6R-calcium disilicide in R-3m, no. 166 was studied in DFT-r2SCAN, where its reflectivity (450 nm) equals 46 %, its reflectivity (550 nm) equals 43 %, its reflectivity (633 nm) equals 40 % and its reflectivity (650 nm) equals 40 %.
Zr3Pd4Cu2 in C2/m was studied in DFT-r2SCAN, where its single-crystal elastic constant C46 equals -3.9 GPa.
Within LMBJ, Mg3Cd2ZnSe6 in P3m1 is found to have a hole effective mass (harmonic mean over directions) of 0.653 m0.
A nanosheet of MoSeTe in P6<sub>3</sub>mc, no. 186 (2-layer slab) was studied in rev-vdW-DF2 (remark: doubtful), where its surface electron affinity χ equals 3.7 eV.
Within PET-OMat-S (machine-learned potential), TiV<sub>2</sub> in Cmmm, no. 65 is found to have a wavenumber of the lowest-lying optical phonon at the Brillouin zone centre (negative if imaginary) of 98.94 cm-1.
Within r2SCAN with HSE06 band edges, P vacancy in chalcopyrite ZnSiP2 in I-42d is found to have a zero-phonon line energy E<sub>ZPL</sub> for capture of an electron by the defect with charge +1 of 1.02 eV, a relaxation energy for electron capture in charge state +1 of 0.23 eV, an avg. phonon energy (e⁻ capture at q = +1) of 32 meV, a lower bound on the HR factor for electron capture at charge +1 of 7.2, a classical activation energy for non-radiative electron capture by a centre of charge +1 of 0.66 eV and an emission peak energy for radiative electron capture in charge state +1 of 0.79 eV.
Within DFT-r2SCAN, CaMg<sub>4</sub>Sn<sub>2</sub> in P4<sub>2</sub>/mnm, no. 136 is found to have a shear modulus μ of 23 GPa and a modulus of elasticity in tension of 59 GPa.
Within DFT-r2SCAN, BaO<sub>7</sub>Rb<sub>2</sub>Ta<sub>2</sub> in I4/mmm, no. 139 is found to have a ΔE<sub>hull</sub> of 0.0 meV per atom, an atomisation energy per atom of 6.25 eV atom⁻¹, a ρ<sub>calc</sub> of 7.03 g/cm^3 and an E<sub>form</sub> (SOC) of -2.967 eV atom⁻¹.
Within DFT-r2SCAN, Cu2ZrSn2S5 in C2/m is found to have a m<sub>e</sub>* of 0.55 m0.
corundum-type Mg<sub>4</sub>O<sub>9</sub>Ta<sub>2</sub> was studied in revPBE (remark: the highest polar mode's), where its zone-center transverse-optic mode frequency ω<sub>TO</sub> equals 723 cm-1.
the KBr(100) [Fm-3m]/BaAu<sub>2</sub>O<sub>4</sub>(112) [I4<sub>1</sub>/a] interface was studied in r2SCAN+rVV10, where its shortest distance across the interface equals 2.47 Å.
RbNaCeBr6 in P-31c was studied in r2SCAN+rVV10, where its formation energy equals -1.8 eV atom⁻¹.
Within DFT-HSE06, Au<sub>3</sub>Y in Pm-3n, no. 223 is found to have a computed band gap of 0.0 eV.
As measured, TmPt3 (Pm-3m) has a formation enthalpy of -364 kJ/mol (by direct synthesis calorimetry). TmPt3 in Pm-3m was studied in DFT-r2SCAN, where its formation energy equals -1.2 eV atom⁻¹.
Within MACE-MPA-0 (machine-learned potential), AgGe<sub>2</sub>PdY in I-4m2, no. 119 is found to have a wavenumber of the lowest-lying optical phonon at the Brillouin zone centre (negative if imaginary) of 63.73 cm-1.
Cr<sub>2</sub>MnO<sub>8</sub>Pt in Cmmm, no. 65 was studied in r2SCAN+U, where its α<sub>s</sub> (opaque sample) equals 73 %, its visible light transmittance of a 10 nm film equals 71 %, its spectral width of the hyperbolic regime equals 0.00 eV and its average interband ε₂ between 800 and 2500 nm equals 8.5.
C<sub>13</sub>H<sub>12</sub>CrO<sub>5</sub> in P-1, no. 2 was studied in DFT-HSE06, where its computed band gap equals 4.2 eV.
Experimentally, PtAs2 (Pa-3) has a volume of 17.71 Å³/atom (diffraction). platinum diarsenide (PtAs<sub>2</sub>) in Pa-3, no. 205 was studied in PET-OMAD-S (machine-learned potential), where its V/N equals 18 Å³/atom.
Within DFT-r2SCAN, Au14InAl in Amm2 is found to have a magnitude of C<sub>Q</sub>(Al) of 4.54 MHz and a highest Al NQR frequency of 1.21 MHz.
Within DFT-HSE06, manganese(III) fluoride (MnF<sub>3</sub>) in C2/c, no. 15 is found to have a net magnetization of 1.0 μB per atom.
Within r2SCAN+rVV10, sodium neodymium holmium selenide (Na3Nd2HoSe6) in C2/m, #12 is found to have a V/N of 26 Å³/atom.
NiIrZn in I4mm was studied in DFT-r2SCAN, where its maximum ρλ over the transport axes equals 41.3 ×10⁻¹⁶ Ω m².
monoclinic B<sub>3</sub>Ni<sub>4</sub> was studied in DFT-PBEsol, where its plasma energy ħω_p equals 2.9 eV, its r.m.s. band velocity at the Fermi level equals 0.25 ×10⁶ m/s, its ω<sub>log</sub> equals 27 meV, its root-mean-square phonon energy ħω_2 weighted by electron–phonon coupling equals 38 meV, its electron-phonon coupling constant λ times mean square phonon energy equals 450 meV² and its phonon energy at 50% of the integrated e-ph coupling strength λ equals 26 meV.
Mg 2p3/2 in MgO<sub>3</sub>V in Cmcm, no. 63 was studied in DFT-HSE06, where its binding energy below the valence band edge equals 48.22 eV.
Within r2SCAN+rVV10, GaBi in Fmmm is found to have a spectral width of the hyperbolic regime of 0.00 eV and an average interband ε₂ between 800 and 2500 nm of 60.
CeO<sub>6</sub>PbTe in Pna2<sub>1</sub>, no. 33 was studied in DFT-PBEsol, where its formation energy equals -1.9 eV atom⁻¹.
Within DFT-r2SCAN, Hf<sub>2</sub>MgN<sub>4</sub>Ti in Imma, no. 74 is found to have a Fermi-level DOS including spin-orbit effects of 0.27 per eV per atom and a SOC-corrected cohesive energy of 6.46 eV atom⁻¹.
AgCu3V4O12 in Im-3 was studied in DFT-r2SCAN, where its Re(ε) at 633 nm equals 4.8 and its ε<sub>2</sub> at 633 nm equals 8.7.
Within DFT-r2SCAN, AsNb<sub>2</sub> in Pnma, no. 62 is found to have a main component V<sub>zz</sub> of the EFG tensor at As of 7.21 ×10²¹ V/m², an asymmetry parameter of the electric field gradient at As of 0.06, a magnitude of C<sub>Q</sub>(As) of 54.2 MHz and a highest As NQR frequency of 27.1 MHz.
BiEuNa<sub>3</sub>Sb<sub>2</sub>Sr<sub>2</sub> in Amm2, no. 38 was studied in r2SCAN+rVV10, where its Bader partial charge averaged over Na sites equals 0.77 e, its Bader partial charge averaged over Sr sites equals 1.38 e, its Bader partial charge averaged over Eu sites equals 1.26 e, its Bader partial charge averaged over Bi sites equals -2.12 e and its Bader partial charge averaged over Sb sites equals -2.10 e.
Within DFT-r2SCAN, As<sub>2</sub>In<sub>7</sub>PSb<sub>4</sub> in R3m, no. 160 is found to have a ρ<sub>calc</sub> of 5.476 g/cm^3, an avg. NN distance r<sub>NN</sub> of 2.702 Å, a lattice parameter a of 4.483 Å, a unit-cell parameter c of 76.92 Å and a mean In-site bond distance (CN = 4) of 2.748 Å.
AgAl<sub>12</sub>Sc<sub>4</sub> in Im-3m, no. 229 was studied in DFT-r2SCAN (remark: metallic, and in good metals electrons carry most of the heat), where its B/G equals 1.61, its v<sub>l</sub> equals 7.02 km s⁻¹, its shear wave velocity equals 4.09 km s⁻¹, its mean sound velocity v<sub>m</sub> equals 4.54 km s⁻¹, its Debye temperature equals 520 K and its glass limit of κ<sub>lat</sub> equals 1.3 W/m·K.